{"compound": "Ti2VSe6", "space_group": "C2/m", "system": "sheet, 2 layers", "method": "HISS", "calculated band gap E_g [eV]": 0.00}
{"compound": "Cs₂TlBr₃", "space_group": "Immm, #71", "method": "HSE06", "calculated band gap E_g [eV]": 4.65}
{"compound": "CuAlGeSiP₄", "space_group": "I4̄, #82", "method": "HSE06", "calculated band gap E_g [eV]": 1.48}
{"compound": "KNbSI4", "space_group": "C2", "method": "HSE06", "calculated band gap E_g [eV]": 1.88}
{"compound": "cubic inverse perovskite Ca₃GeO", "system": "under biaxial strain of +3% in the (001) plane, other dimensions fixed", "method": "HSE12s", "calculated band gap E_g [eV]": 0.34, "expt.": "Ca3GeO (Imma): optical gap = 0.8 eV (from a Tauc plot for a direct gap, at room temperature, by diffuse reflectance, on a pressed powder)"}
{"compound": "V₄FeW₃", "space_group": "Im3̄m, #229", "system": "shear strain of +3.6% between the [110] and [001] directions", "method": "r2SCAN+rVV10", "calculated band gap E_g [eV]": 0.00}
{"compound": "SrGaTaSe₅", "space_group": "C2/c, #15", "method": "HSE06", "calculated band gap E_g [eV]": 0.29}
{"compound": "BaPo", "space_group": "Fm3̄m, #225", "method": "r2SCAN+rVV10", "calculated band gap E_g [eV]": 1.74}
{"compound": "Sr2FeGaO5", "space_group": "Cmc21", "method": "HSE06", "calculated band gap E_g [eV]": 3.62}
{"compound": "C₃₂H₃₄N₂O₂S₂", "space_group": "P1̄, #2", "method": "r2SCAN+D3(BJ)", "calculated band gap E_g [eV]": 0.72}
{"compound": "Ir₂PdGa₃", "space_group": "P4/mmm, #123", "method": "r2SCAN", "calculated band gap E_g [eV]": 0.00}
{"compound": "AgSe", "space_group": "P1̄, #2", "method": "HSE06", "calculated band gap E_g [eV]": 0.63}
{"compound": "Ba₂InPbP", "space_group": "P2₁/m, #11", "method": "HSE06", "calculated band gap E_g [eV]": 0.18}
{"compound": "Bi4As2Te3", "space_group": "P-3m1", "method": "HSE06", "calculated band gap E_g [eV]": 0.31}
{"compound": "Rb₇Au₅O₂", "space_group": "Immm, #71", "method": "HSE06", "calculated band gap E_g [eV]": 1.60}
{"compound": "IrAlF₆", "space_group": "R3̄, #148", "method": "evGW0@r2SCAN", "calculated band gap E_g [eV]": 7.10}
{"compound": "Zr₂NbB₄", "space_group": "Immm, #71", "method": "r2SCAN", "calculated band gap E_g [eV]": 0.00}
{"compound": "Al₇As₂Sb₅", "space_group": "R3m, #160", "system": "uniaxial strain ε = -1% along [112̄0]", "method": "BEEF-vdW", "calculated band gap E_g [eV]": 0.46}
{"compound": "Ni₃Zn₂", "space_group": "R3̄m, #166", "method": "r2SCAN", "calculated band gap E_g [eV]": 0.00}
{"compound": "MgAl2SiN4", "space_group": "Pmn21", "method": "TASK", "calculated band gap E_g [eV]": 5.96}
{"compound": "Y₂CI₂", "space_group": "R3̄m, #166", "system": "freestanding sheet, 1-layer slab", "method": "r2SCAN+D3(BJ)", "calculated band gap E_g [eV]": 0.86}
{"compound": "ordered Cd₀.₁₂₅Zn₀.₈₇₅", "space_group": "Fm3̄m, #225", "method": "HSE06", "calculated band gap E_g [eV]": 0.00}
{"compound": "Ba₈RhAu₂", "space_group": "C2/m, #12", "method": "r2SCAN+rVV10", "calculated band gap E_g [eV]": 0.00}
{"compound": "Tl₃TaSe₄", "space_group": "I4̄3m, #217", "method": "DD-RSH-CAM", "calculated band gap E_g [eV]": 2.79}
{"compound": "Rb2NaNbS4", "space_group": "P-1", "method": "HSE06", "calculated band gap E_g [eV]": 3.12}
{"compound": "(H₃O)₂C₂O₂N₈", "space_group": "C2/m, #12", "method": "HSE06", "calculated band gap E_g [eV]": 4.24}
{"compound": "Ti₂N", "space_group": "R3̄m, #166", "method": "HSE06", "calculated band gap E_g [eV]": 0.00}
{"compound": "C₉H₁₁ClCuN₆", "space_group": "Pmn2₁, #31", "method": "r2SCAN+rVV10", "calculated band gap E_g [eV]": 1.92}
{"compound": "Li₅Ni₃Ti₂O₁₀", "space_group": "P1̄, #2", "method": "HSE06", "calculated band gap E_g [eV]": 1.90}
{"compound": "ordered LiTe₀.₅S₁.₅", "space_group": "P2₁/c, #14", "system": "(010) surface, 17.0 Å thick", "method": "HSE06", "calculated band gap E_g [eV]": 1.36, "expt.": "bulk LiTe0.5S1.5 (P21/c): optical gap = 1.95 eV (at an unstated temperature, from the optical absorption spectrum)"}
{"compound": "PdO2", "space_group": "P-3m1", "method": "HSE06+D3", "calculated band gap E_g [eV]": 2.62}
{"compound": "C₁₆H₁₁BrO", "space_group": "P2₁/c, #14", "system": "at p = 2 GPa", "method": "rev-vdW-DF2", "calculated band gap E_g [eV]": 1.82}